First-principles data

crystal & symmetry & system & functional & result & observed \\
\hline
kesterite Cu$_2$CdSnSe$_4$ & No. 82 & - & DFT-r2SCAN & volume 24.6 Å³/atom & Cu2CdSnSe4 (I-42m): volume = 24.26 Å³/atom (diffraction) \\
hexagonal Nb$_4$SnC$_2$P & No. 187 & - & DFT-r2SCAN & states at the Fermi level 0.43 per eV per atom & - \\
MnSb & Pmma & - & DFT-r2SCAN & plasma frequency 2.54 eV; rms Fermi velocity 3.42 ×10⁵ m/s; resistivity times mean free path 29.4 ×10⁻¹⁶ Ω m²; lowest plasma frequency 1.49 eV; highest plasma frequency 3.65 eV; resistivity times mean free path along best axis 16.0 ×10⁻¹⁶ Ω m² & - \\
Cu3S2F2 & P21/c & - & DFT-r2SCAN & bulk over shear modulus 3.21; longitudinal sound speed 4.21 km/s; transverse sound speed 1.97 km/s; mean sound speed 2.22 km/s; Debye temperature 266 K; minimum lattice thermal conductivity 0.73 W/(m K) & - \\
triclinic CrPS$_4$ & No. 2 & - & r²SCAN+rVV10 shifted to the HSE06 gap & calculated onset above band gap 0.30 eV; onset of direct absorption at 10 per μm 3.05 eV; direct absorption at 589 nm 0.00 per μm; efficiency of an ideal solar cell 0.5 μm thick by direct absorption 8.5 % & - \\
orthorhombic PbCl$_2$ & - & - & DFT-HSE06 & calculated least direct gap 4.97 eV; calculated band gap with spin-orbit coupling 4.14 eV; calculated least direct gap with spin-orbit coupling 4.30 eV & band gap = 4.88 eV (orthorhombic, 298 K), band gap = 4.86 eV (probably a direct gap, at an unstated temperature, from optical spectra, on microcrystals embedded in NaCl) \\
ZrTi2Mn9 & C2/m & - & DFT-r2SCAN & electrons per atom (filled shells, Zr 4d) 3.3; band centre from the Fermi level (filled shells, Zr 4d) -1.88 eV; electrons per atom (filled shells, Ti 3d) 2.9; band centre from the Fermi level (filled shells, Ti 3d) -1.40 eV; electrons per atom (filled shells, Mn 3d) 5.7; band centre from the Fermi level (filled shells, Mn 3d) -2.87 eV & - \\
orthorhombic SrCaTi$_2$O$_6$(100) surface & No. 26 & CaO-terminated, with O beneath and, on the other side, O-terminated, with Ti beneath & DFT-r2SCAN & mean surface energy 1.24 J/m²; filled surface states above valence top 1.16 eV; empty surface states below conduction bottom 0.22 eV; mean tensile surface stress averaged over directions 0.9 N/m & - \\
TiRh2Ge2 & I4/mmm & - & PET-OMat-S (machine-learned potential) & formation energy -0.41 eV/atom & - \\
monoclinic Bi$_5$V$_2$O$_{12}$ & No. 5 & - & r²SCAN+U & magnetic moment 0.00 μB/atom & - \\
tetragonal ZnBr$_2$ & No. 142 & - & vdW-DF2 & formation energy -0.93 eV/atom & formation enthalpy = -330 kJ/mol (tetragonal) \\
cubic ErPt$_3$ & No. 221 & - & r²SCAN+D4 & volume 16.7 Å³/atom & volume = 16.63 Å³/atom (diffraction) \\